First-principles data

RPA+ on r2SCAN's orbitals gives diffusion of the S_As-Va_As complex in zinc-blende aluminum arsenide (charge state -2) (remark: this method missed its lab check) an energy barrier for migration in three dimensions of 2.86 eV.

r2SCAN gives MgTa2S4 (space group Imm2) (at 300 K) a median group velocity of heat-carrying phonons along the direction of highest thermal conductivity of 2.6 km/s and a median τph (heat carriers, highest-κ direction) of 21 ps.

isotropic Eliashberg theory in r2SCAN predicts that Ag4Ga (space group I4/m) has a r2SCAN superconducting transition temperature from isotropic Eliashberg theory including any spin-orbit correction of 0.2 K.

r2SCAN+rVV10 gives a film of Pd4S(110) on AlSb(110) a minimum interfacial distance of 2.44 angstrom and an interface dipole Δ of 0.41 eV.

r2SCAN gives Ca4LaAg5 (space group P4/mmm) a formation enthalpy of -0.3 eV per atom.

BEEF-vdW predicts that PbSnZn2Te4 (space group I-4) has an electron effective mass m* of 0.49 mₑ.

r2SCAN+rVV10 predicts that a neutral vacant In site in SrIn2As2 (space group P6_3/mmc) (In-rich) has an E_f of 2.5 eV.

r2SCAN+rVV10 gives In4SnSe8 (space group R3m) an E_hull of 12 meV atom⁻¹, a cohesive energy (E_coh) of 3.35 eV per atom, a ρ of 5.75 g/cc and a heat of formation with spin-orbit effects included of -0.607 eV per atom.

r2SCAN+rVV10 predicts that CsBr4Cl (space group I41/amd) has a formation enthalpy of -0.8 eV per atom.

r2SCAN gives MgHf2ZrN4 (space group Imma) an ε″ (interband, 3 eV) of 0.73 and an ε″ (interband, 5 eV) of 3.5.

r2SCAN predicts that La6Sn3O2 (space group I4/mmm) (remark: without LO-TO splitting) has a highest phonon wavenumber at q = 0 (without LO–TO splitting) of 286 cm-1.

r2SCAN gives Hf6IrSb2 (space group P-62m) a Hf–Ir nearest-neighbor distance of 2.65 angstrom and a Hf–Sb nearest-neighbor distance of 2.97 angstrom.

r2SCAN+U predicts that MnCr(PO4)2 (space group P21/m) (remark: without LO-TO splitting) has a highest phonon wavenumber at q = 0 (without LO–TO splitting) of 1211 cm-1.

r2SCAN predicts that TiCuGe (space group Pnma) has an electron occupation of the 3d subshell per titanium atom of 3.0, a band center ε_3d − EF of occupied Ti states of -1.79 eV, an electron occupation of the 3d subshell per copper atom of 9.7, a band center ε_3d − EF of occupied Cu states of -3.91 eV, an electron occupation of the 4s subshell per germanium atom of 1.4 and a band center ε_4s − EF of occupied Ge states of -9.68 eV.

r2SCAN+rVV10 gives TiMoWO9 (space group P4mm) (remark: doubtful: it includes the strain energy of another functional's geometry) a formation enthalpy of -2.1 eV per atom.

r2SCAN+DMFT at 600 K with a fixed double counting predicts that ThCr2Si2-type BaPd2As2 has a minimum of the magnetic-ion character at the VBM and at the CBM (DMFT, 0 if gapless or if the gap is set by a wide band) of 0.00 %.

HSE06 + spin-orbit coupling predicts that valence-band holes in ScAl2CON (space group R-3m) has a Seebeck coefficient at 300 K and a carrier concentration of 1e+18 cm⁻³ of 517 μV K⁻¹, a Seebeck coefficient at 300 K and a carrier concentration of 1e+19 cm⁻³ of 319 μV K⁻¹, a Seebeck coefficient at 300 K and a carrier concentration of 1e+20 cm⁻³ of 126 μV K⁻¹ and a Seebeck coefficient at 300 K and a carrier concentration of 1e+21 cm⁻³ of 15 μV K⁻¹.

r2SCAN+rVV10 gives Ba4ZnGa (space group P4/mmm) a formation enthalpy of -0.2 eV per atom.

HSE06 gives Ba3SrPb2O8 (space group Amm2) (on the lattice of Ba3SrSn2O8) a calculated band gap of 2.6 eV.

r2SCAN gives Na2TiO2S (space group C2/c) a m*h (2° off [101]) of 0.70 mₑ, an effective hole mass parallel to b of 7.4 mₑ and a m*h (2° off [10−1]) of 22 mₑ.

r2SCAN with HSE06 band edges predicts that K incorporated on the Ba sublattice in BaTe4O9 (space group C2/c) (in the growth that favours it most) (remark: further charges may be stable) has a defect formation energy at mid-gap of -0.15 eV.

r2SCAN gives ferroelectric orthorhombic zirconium oxide (remark: doubtful: two programs disagree under PBEsol) a cell volume per atom of 11 Å³ per atom. As measured, ZrO2 (Pca21) has a volume of 11.28 Å³/atom (diffraction).

r2SCAN with the gap of G₀W₀@r2SCAN, with independent particles gives AgInTeS (space group I2_12_12_1) (gap: G0W0, wavelength: 1310, height: 262) a highest principal refractive index n_max (1310 nm) of 2.83.

r2SCAN gives MgCoNi14 (space group Amm2) an electric field gradient Vzz at Mg of 0.09 ×10²¹ V/m², a ηQ(Mg) of 0.33, a size of the Mg NMR quadrupolar coupling CQ of 0.454 MHz, a max. NQR freq. (Mg) of 0.133 MHz, an electric field gradient Vzz at Co of -3.27 ×10²¹ V/m² and a ηQ(Co) of 0.41.